Calculations on Ag2MnSnS4 (space group I-4) with DFT-r2SCAN yield a bulk modulus of 58 GPa.

Calculations on the tetragonal Mn13Si3(101) surface (space group P4mm) (terminated by Mn7Si over Mn6Si2 and, on the other side, terminated by Mn6Si2 over Mn7Si) with DFT-r2SCAN yield a mean surface energy of 1.64 J/m² and a mean tensile surface stress averaged over directions of -0.6 N/m.

Calculations on triclinic BaAg2VSeS3 (space group P1) with DFT-r2SCAN yield a magnetisation of 0.060 T and a spin polarisation at Fermi level of 79 %.

With DFT-r2SCAN, we obtain for WTeS (space group F-43m) a permittivity at 633 nm (ε1) of 7.2 and a permittivity at 633 nm (ε2) of 4.9.

Calculations on orthorhombic ordered YAlSn0.5Si0.5 (space group Amm2) with DFT-r2SCAN yield a reflectance (450 nm) of 52 %, a reflectance (550 nm) of 54 %, a reflectance (633 nm) of 54 % and a reflectance (650 nm) of 54 %.

With r2SCAN+U, we obtain for triclinic NaSn2MoF8 (space group P-1) a site moments (Mo) of 1.75 μB.

Calculations on orthorhombic WTiMo2Se8 (space group Imm2) with rev-vdW-DF2 yield a volume of 20.8 Å³ per atom.

With r2SCAN+D3(BJ), we obtain for C8H20Cl4Se2Sn (space group P21/c) (at 1 GPa) a mean electron effective mass of 1.82 electron masses.

With DFT-r2SCAN, we obtain for orthorhombic MgZrTa (space group Cmme) a width of hyperbolic range of 0.00 eV and a mean interband ε2 from 800 to 2500 nm of 59.

With DFT-r2SCAN, we obtain for Ba2LuAsO6 (space group Fm-3m) (remark: doubtful: two programs disagree under PBEsol) a calculated band gap of 3.80 eV.

With DFT-r2SCAN, we obtain for tetragonal BaPdInGe2 (space group I4mm) an elastic constant (C11) of 116 GPa, an elastic constant (C12) of 39.5 GPa, an elastic constant (C13) of 48.1 GPa, an elastic constant (C33) of 107 GPa, an elastic constant (C44) of 33.3 GPa and an elastic constant (C66) of 25.9 GPa.

With r2SCAN+rVV10, we obtain for orthorhombic Ba2OSe (space group Pnma) a mean electron effective mass of 0.48 electron masses.

With r2SCAN+U, we obtain for monoclinic Fe3(PO4)2·4H2O (space group P21/c) a volume of 9.0 Å³ per atom. Experimentally, it has a volume of 8.92 Å³/atom (4 K, diffraction).

Calculations on trigonal FeBr2 (space group P-3m1) with DFT-HSE06 yield a calculated band gap of 3.53 eV.

With r2SCAN+U, we obtain for tetragonal GaGeMoO6 (space group P42nm) an electrons per atom (filled shells, Ga 4s) of 0.5, a band centre from the valence band top (filled shells, Ga 4s) of -6.33 eV, an electrons per atom (filled shells, Ga 4p) of 0.7, a band centre from the valence band top (filled shells, Ga 4p) of -4.45 eV, an electrons per atom (filled shells, Ge 4s) of 0.6 and a band centre from the valence band top (filled shells, Ge 4s) of -8.00 eV.

With DFT-r2SCAN, we obtain for cubic MgHfPtGa (space group F-43m) a volume of 17.3 Å³ per atom.

Calculations on orthorhombic ordered RuI2.5Cl0.5 (space group Amm2) with r2SCAN+rVV10 yield a plasma frequency of 0.29 eV, a rms Fermi velocity of 1.11 ×10⁵ m/s, a resistivity times mean free path of 798 ×10⁻¹⁶ Ω m², a lowest plasma frequency of 0.28 eV, a highest plasma frequency of 0.30 eV and a resistivity times mean free path along best axis of 728 ×10⁻¹⁶ Ω m².

With DFT-r2SCAN, we obtain for tetragonal La5Sn3O (space group I4/mcm) a states at the Fermi level of 0.47 per eV per atom.

Calculations on KB3SeO7 (space group P21/c) with DFT-r2SCAN yield a hole Frohlich coupling of 13.0 and a mean longitudinal polar phonon of 57 meV.

Calculations on a substitutional Hf impurity at the Sm site in monoclinic CsSm(CO3)2 (space group C2/c) with r2SCAN with HSE06 band edges (remark: further charges may be stable) yield a zero phonon line (hole capture at charge 0) of 4.94 eV, a relaxation energy (hole capture at charge 0) of 0.74 eV, a mean phonon energy (hole capture at charge 0) of 115 meV, a classical barrier to nonradiative capture (hole capture at charge 0) of 5.99 eV, an emission peak if radiative (hole capture at charge 0) of 4.20 eV and an emission width at 300 K (hole capture at charge 0) of 0.69 eV.

With PET-OMat-S (machine-learned potential), we obtain for tetragonal Mn5Fe2Pt7 (space group P4/mmm) (remark: not the ground state) a formation energy of -0.28 eV per atom.

With r2SCAN+rVV10 with HSE06 band edges, we obtain for SnS(100)/InSb(111)A a valence offset (film less substrate) of -0.82 eV.

With DFT-r2SCAN, we obtain for monoclinic SrCuZnF7 (space group P21/c) a net magnetic moment of 0.00 μB per atom.

With r2SCAN+U, we obtain for YCu3V4O12 (space group C2/m) a mean phonon frequency (Y) of 137 cm-1, a mean phonon frequency (Cu) of 200 cm-1, a mean phonon frequency (V) of 290 cm-1 and a mean phonon frequency (O) of 418 cm-1.